Q: What does DFT (PBEsol) give for thortveitite (Sc2Si2O7) in C2/m?
A: The formation energy from the elements is -3.3 eV per atom.

Q: What does r2SCAN meta-GGA give for Co2CsH4 in F-43m?
A: The formation energy from the elements is 0.2 eV per atom.

Task: estimate the r²SCAN+rVV10 result for CdFeBr4 in R-3m.
Answer: mass density 5.02 g/cc, energy above the lowest-energy combination of other phases 15 meV atom⁻¹ and atomisation energy per atom 2.89 eV per atom

Task: estimate the r2SCAN meta-GGA result for NaHg2InO4 in C2/m.
Answer: theoretical band gap 1.6 eV

Q: What does PBE+D3(BJ) give for ordered In0.5Al0.5P0.5As0.5 in P3m1 ((0001) biaxial strain, ε = -0.75%)?
A: The cell volume per atom is 24 Å^3/atom.

Q: What does r2SCAN meta-GGA give for a neutral Si vacancy (site 8 of 8) in SnGeSi8 in R3m (30-atom cell)?
A: The theoretical HOMO-LUMO gap is 0.000 eV.

Q: What does DFT (PBE) give for ordered In0.5Al0.5P in P-4m2 (ε_[110] = -0.5%, uniaxial)?
A: The theoretical minimum direct band gap is 1.568 eV.
Experimentally, In0.5Al0.5P (alloy, F-43m) has a smallest direct gap of 2.61 eV (film, 6e+17 carriers per cm³, p-type cladding layer in laser structure, photoreflectance).

Q: What does r2SCAN meta-GGA give for NbRhP in Pnma?
A: The mass density is 8.85 g/cc, the energy above the lowest-energy combination of other phases is -60 meV atom⁻¹, the atomisation energy per atom is 6.06 eV per atom and the density of states at the Fermi level is 0.59 per eV per atom.

Q: What does DFT (PBE) give for BaF2 in P2_1/m?
A: The cell volume per atom is 19 Å^3/atom.
Experiment gives BaF2 (Fm-3m) a volume of 19.86 Å³/atom (diffraction).

Q: What does r2SCAN meta-GGA give for Co3Mo in R-3m?
A: The mass density is 9.87 g/cc, the energy above the lowest-energy combination of other phases is 138 meV atom⁻¹, the atomisation energy per atom is 4.81 eV per atom and the density of states at the Fermi level is 0.68 per eV per atom.

Q: What does DD-r²SCANH with spin-orbit coupling give for SbOCl in Pnma?
A: The DD-r2SCANH minimum direct gap minus fundamental gap is 0.17 eV.

Q: What does r2SCAN meta-GGA give for Cr2F5 in C2/c?
A: The theoretical band gap is 0.0 eV.

Q: What does r²SCAN+U give for Mn3Sr5O12 in R-3?
A: The theoretical band gap is 0.0 eV.

Q: What does r2SCAN meta-GGA give for Ir2ZrGdH4 in Amm2 (remark: the magnetic order is undecided)?
A: The net magnetic moment μ is 0.0 μB per atom.

Task: estimate the HSE06 with spin-orbit coupling result for BiSn2K2As in Pmc2_1.
Answer: bandgap calculated using HSE06 with SOC 0.25 eV, HSE06 spin splitting at the valence band maximum 156 meV, proportion of spin along one axis at the top of the valence band (HSE06 functional) 100 % and HSE06 spin splitting at the conduction band minimum 76 meV

Q: What does PET-MAD-S 1.6+D3(BJ) (machine-learned potential) give for ordered Al0.125Ga0.875N in P3m1?
A: The formation energy referenced to the P63mc phases of GaN and AlN is 0.742 meV atom⁻¹.